Calculations on Zr4IrCu (I422) with r2SCAN meta-GGA yield a bulk modulus K of 132 GPa. With r2SCAN meta-GGA, we obtain for Cu3SbS3 (P212121) (remark: signs depend on the cell's orientation) a SHG tensor component d14 of -14.4 pm/V. With r2SCAN+rVV10, we obtain for Ti2IrSe6 (C2/m) a real part of the relative permittivity at 633 nm of 10 and an imaginary dielectric function ε2(633 nm) of 7.8. Calculations on Rb3CuO2 (P21/c) with r2SCAN meta-GGA yield a hole band mass in a direction inclined at 18° to [001] of 29 m₀ and a mh* along b of 31 m₀. Calculations on Sr3Cu2Fe2O5S2 (I4/mmm) (+1% biaxial strain in the (001) plane) with r2SCAN meta-GGA yield a cell length a of 3.952 Å, a lattice constant c of 26.21 Å, a mass density of 5.238 g/cm3, a mean nearest-neighbour (NN) spacing of 2.224 Å, a shortest bond length from Cu to its first coordination sphere of 2.406 Å and a longest Cu bond length in the first coordination shell of 2.406 Å. With r2SCAN meta-GGA, we obtain for Ti3Pd2Zn (Pmmm) a density of states at the Fermi level of 0.73 per eV per atom. Calculations on Rb7Mn12Sb12 (C2/m) with r2SCAN+rVV10 yield a number of 4p electrons per rubidium atom in filled states of 6.0, a DOS-weighted average of E − EF over occupied Rb 4p states of -12.08 eV, a number of 3d electrons per manganese atom in filled states of 5.5, a DOS-weighted average of E − EF over occupied Mn 3d states of -3.36 eV, a number of 5s electrons per antimony atom in filled states of 1.7 and a DOS-weighted average of E − EF over occupied Sb 5s states of -9.23 eV. Calculations on electrons in Ba2LaNbO6 (C2/m) with r2SCAN + SOC yield a Seebeck coefficient (1e+18 cm⁻³ doping, 300 K) of -549 uV/K, a Seebeck coefficient (1e+19 cm⁻³ doping, 300 K) of -354 uV/K, a Seebeck coefficient (1e+20 cm⁻³ doping, 300 K) of -185 uV/K and a Seebeck coefficient (1e+21 cm⁻³ doping, 300 K) of -80 uV/K. Calculations on Fm-3m K2SnCl6(111) on P-3m1 La2O2S(0001) with r2SCAN+rVV10 yield a work of separation W_sep of 0.472 J m⁻², a minimum distance across the interface d_min of 2.68 Å and an interfacial dipole of -0.0776 eV. Calculations on C9H6S2 (P-1) with HSE06 hybrid DFT yield a calculated E_gap of 2.48 eV. Calculations on LaPtSn (P-62m) with r2SCAN meta-GGA yield a bulk modulus K of 101 GPa. Calculations on Mn2MoAl (P4/mmm) with r2SCAN meta-GGA yield an interband contribution to ε2 at 0.5 eV of 34, an interband contribution to ε2 at 0.75 eV of 22, an interband contribution to ε2 at 1 eV of 28, an interband contribution to ε2 at 1.25 eV of 25, an interband contribution to ε2 at 1.5 eV of 20 and an interband contribution to ε2 at 2 eV of 18. Calculations on Nd2Sb (I4/mmm) with r2SCAN+rVV10 yield a density of states at the Fermi level of 0.84 per eV per atom. Calculations on Ba3Au4Zn2 (C2/m) with r2SCAN meta-GGA yield a distance between the nearest gold and zinc atoms of 2.61 Å and a distance between the nearest barium and gold atoms of 3.41 Å. With rev-vdW-DF2, we obtain for HfZr2 (P6/mmm) (-1.5% biaxial strain in the (0001) plane) an average volume per atom of 21.9 Å³ per atom. With r2SCAN+D3(BJ), we obtain for KNaLiVSe4 (I-4) an average volume per atom of 26.5 Å³ per atom. With HSE06 hybrid DFT, we obtain for CsCl-type samarium monotelluride (remark: 4f levels left out) a calculated E_gap of 0.00 eV. In experiments on SmTe (Fm-3m), the band gap is 0.63 eV. With DFT (PBEsol), we obtain for layered alpha-lithium aluminate an average volume per atom of 8.0 Å³ per atom. When LiAlO2 (P41212) is measured, the volume is 10.43 Å³/atom (345 K, diffraction). Calculations on Ag3AuZn (C2/m) with r2SCAN meta-GGA yield an absorption cross section per particle volume (C_abs/V) for a small sphere immersed in water, 400 to 700 nm of 30 μm²/μm³ and an absorption cross section per particle volume (C_abs/V) for a small sphere immersed in water, 700 to 1350 nm of 1.0 μm²/μm³. With r2SCAN+rVV10, we obtain for KGaTe2 (I4/mcm) a mass density of 4.80 g/cm3, an energy relative to the most stable decomposition products of -54 meV atom⁻¹ and a cohesive energy of 3.08 eV atom⁻¹. With r2SCAN+rVV10 shifted to the HSE06 gap, we obtain for Cs2USe3 (C2/m) a long-wavelength index of refraction of 2.16, a high-frequency dielectric constant ε∞ of 4.66, a 589 nm refractive index of 2.29, a long-wavelength birefringence of 0.080, a Δn at 589 nm of 0.138 and a direct absorption edge (α = 1 μm⁻¹) of 2.45 eV. With r2SCAN meta-GGA, we obtain for NbSiAs (P4/nmm) a Tc with μ* = 0.10 of 0.00 K and a Tc with μ* = 0.16 of 0.00 K. With r2SCAN meta-GGA, we obtain for Nb6VRh (I4/mmm) a relative change in magnetic moment per unit volumetric strain, (dM/M)/(dV/V) of 16.0 and a bulk modulus under hydrostatic loading of 177 GPa. With HSE06 hybrid DFT, we obtain for amorphous Si0.66Mg0.18La0.16O1.74 (remark: a learned potential made the glass) a calculated band gap including tail states of 5.785 eV. With r2SCAN + SOC, we obtain for ordered SnTe0.2Se0.8 (C2/m) (remark: The undoped crystal's own electrons and holes change the coefficient by 10 μV/K or more up to 10¹⁸ per cm³ at 300 K, up to 10¹⁹ at 600 K and up to 10²⁰ at 900 K, and the second set's often at heavier doping and lower temperature too. Those values, of which some even have their sign reversed, hang on the gap, and on giving electrons and holes the same relaxation time. r2SCAN usually makes a gap too narrow. HSE06 gives these bands a gap of 0.14 eV) a Seebeck coefficient at zero doping and 300 K with 1/τ(E) ∝ DOS(E) of 71 uV/K, a Seebeck coefficient at zero doping and 600 K with 1/τ(E) ∝ DOS(E) of 72 uV/K and a Seebeck coefficient at zero doping and 900 K with 1/τ(E) ∝ DOS(E) of 61 uV/K. With r2SCAN meta-GGA, we obtain for KCuUS4 (P-1) an E_above_hull of 45 meV atom⁻¹, a cohesive energy of 4.39 eV atom⁻¹, a mass density of 4.77 g/cm3 and a formation energy with SOC of -1.253 eV atom⁻¹. Calculations on ThReB4 (Cmmm) with r2SCAN + SOC (remark: The undoped crystal's own electrons and holes change the coefficient by 10 μV/K or more up to 10²¹ per cm³ at 300 K, up to 10²¹ at 600 K and up to 10²¹ at 900 K, and the second set's often at heavier doping and lower temperature too. Those values, of which some even have their sign reversed, hang on the overlap, and on giving electrons and holes the same relaxation time. r2SCAN can close a real gap. HSE06 gives these bands no gap) yield an intrinsic electron or hole concentration at 300 K of 1.8e+21 cm^-3, an intrinsic electron or hole concentration at 600 K of 1.9e+21 cm^-3 and an intrinsic electron or hole concentration at 900 K of 2e+21 cm^-3. Calculations on electrons in Cs3(NH3)4F3 (I-43d) with HSE06 + SOC yield a Seebeck coefficient (1e+18 cm⁻³ doping, 600 K) of -478 uV/K, a Seebeck coefficient (1e+19 cm⁻³ doping, 600 K) of -282 uV/K and a Seebeck coefficient (1e+20 cm⁻³ doping, 600 K) of -112 uV/K. With r2SCAN meta-GGA, we obtain for LaAl2Si2 (P-3m1) (+2% biaxial strain in the (0001) plane) a cell length a of 4.310 Å, a lattice constant c of 6.936 Å, a mass density of 3.705 g/cm3, a mean nearest-neighbour (NN) spacing of 2.641 Å, a shortest bond length from Si to its first coordination sphere of 2.517 Å and a longest Si bond length in the first coordination shell of 2.562 Å. With rMS-RPBEl, we obtain for K2NaCdF6 (I4/m) a mean density of states in a window of roughly ±0.4 eV centred on EF of 0.538 states/eV per atom. With HSE06 hybrid DFT, we obtain for an O antisite on the N site (ON) in amorphous Si-N-O (40 at.% N and 20 at.% O, balance Si) (mean over sites) (remark: this method failed its lab check in oxides; a learned potential made the glass; the carrier often lies away from the defect) a transition level (+/−) above Ev of 2.50 eV and a transition level (+/−) below Ec of 2.18 eV. Calculations on SrGa2O4 (P21/m) (on the lattice of SrIn2O4) with DFT (PBEsol) (remark: without LO-TO splitting) yield a highest phonon wavenumber at q = 0 (without LO–TO splitting) of 517 cm-1.